Simulation summary

RhTe6Br3 (space group R-3c), at T = 300 K / r²SCAN+rVV10 / a-axis lattice thermal conductivity 0.51 W/m-K / κ_L along b 0.51 W/m-K / phonon thermal conductivity parallel to c 2.1 W/m-K
CsMnGe2Br8 (space group P-1) / HSE / computed E_gap 0.99 eV
NiPS3 (space group C2/m), (011) face, top layer S, then S, NiP and S, from the bulk band edges / r²SCAN+rVV10 / surface IP 6.21 eV; vs lab value: NiPS3 (C2/m): surface ionisation energy = 6.2 eV (UV photoelectron spectroscopy)
YSi3 (space group Cmcm) / r²SCAN / bulk modulus B_0 91 GPa
K3VO(CO3)(O2)2 (space group Cm) / r²SCAN shifted to the HSE06 gap / direct absorption onset at α = 1 μm⁻¹ 4.25 eV / computed absorption onset energy minus bandgap 0.07 eV / direct absorption onset at α = 10 μm⁻¹ 4.54 eV / α_dir(589 nm) 0.00 per μm / ideal solar conversion efficiency of a 0.5 micron thick PV cell without phonon-assisted absorption 0.0 %
Ag3O4 (space group P2_1/c) / r²SCAN / volume dependence of the magnetic moment, ∂ln m/∂ln V -2.12 / bulk modulus −V(∂P/∂V) 71.3 GPa
Y4SbPTe2 (space group P2/m) / r²SCAN+rVV10 / width of the photon-energy range with hyperbolic dispersion 0.00 eV / avg. Im ε_inter for λ from 800 to 2500 nm 6.0
FeSnF6 (space group C2/m) / r²SCAN+U / computed smallest direct band-gap energy E_g,dir 1.92 eV / computed band gap with SOC 1.85 eV
C15 DyMn2 / r²SCAN / orbital-resolved DOS at E_F for Dy 5d (eV⁻¹ per Dy atom) 0.63 / orbital-resolved DOS at E_F for Mn 3d (eV⁻¹ per Mn atom) 0.48
Sc4CoIr (space group C2/c) / r²SCAN / absolute value of the spin moment μ_S at the Sc site (SOC included) 0.15 μ_B / absolute value of the spin moment μ_S at the Co site (SOC included) 0.48 μ_B
YAg2Te3 (space group C2/m) / r²SCAN+rVV10 / total DOS at the Fermi energy calculated with SOC 0.40 per eV per atom
ordered Cd0.25Hg0.25Zn0.5Te (space group Cm) / r²SCAN / shortest Cd–neighbor distance in the first coordination shell 2.797 Å / distance from cadmium to the furthest atom in its first coordination sphere 2.825 Å